Al9Co2Ce [No. 191]
functional: r2SCAN
E_f: -0.4 eV per atom

L11 CuNi, (10-10) face, 5.6 Å film
functional: LDA
surface energy γ: 2.5 J m-2

Tl2S [No. 194]
functional: r2SCAN+rVV10
E_f: -0.4 eV per atom
lab value: Tl2S (R-3): formation enthalpy = -97.1 kJ/mol (298 K)

2H-SnS2, +1.5% biaxial strain in the (0001) plane, other dimensions held
functional: PBE+D3(BJ)
hole effective mass (harmonic mean over directions): 0.465 m0
strain energy: 4.384 meV/atom
average in-plane stress (tensile positive): 2.214 GPa

AlFe4CoO8 [No. 12]
functional: r2SCAN+U
density: 4.96 g cm⁻³
E_hull (compound itself excluded from the hull): 37 meV/atom

VO5As [No. 5]
functional: r2SCAN+rVV10
density: 4.26 g cm⁻³
E_hull (compound itself excluded from the hull): 12 meV/atom
E_coh: 5.07 eV per atom

h-RuZrAs
functional: PBEsol
ρ(300 K) for 8 nm × 8 nm wire: 76.2 μΩ cm

PtTe [P-3m1]
functional: r2SCAN+rVV10
E_f: -0.3 eV per atom

trirutile-type MnSb2O6
functional: r2SCAN
density: 6.23 g cm⁻³
E_hull (compound itself excluded from the hull): 14 meV/atom
E_coh: 4.50 eV per atom
density of states at the Fermi level: 0.12 per eV per atom

K2NiF4-type Ca2GeO4
functional: AFQMC on the volume (with the RPA's size correction and r2SCAN's curve)
auxiliary-field QMC bulk modulus B: 157 GPa
AFQMC atomic volume: 11.69 Å^3/atom
lab value: Ca2GeO4 (Pnma): volume = 14.46 Å³/atom (295 K, diffraction)

Ge-I
functional: PBE
mean atomic volume: 24 Å^3/atom
lab value: volume = 22.64 Å³/atom (298 K, diffraction)

Nb2SrBaO6 [No. 123]
functional: r2SCAN
smallest principal value of ħω_p: 4.62 eV
solar absorption efficiency of a flat surface: 36 %
−ε_1/ε_2 at 633 nm: 4.24
reflectivity at 633 nm: 79 %
T_vis (daylight, 10 nm thick film): 97 %
polarization-dependent reflectance difference (633 nm): 3 points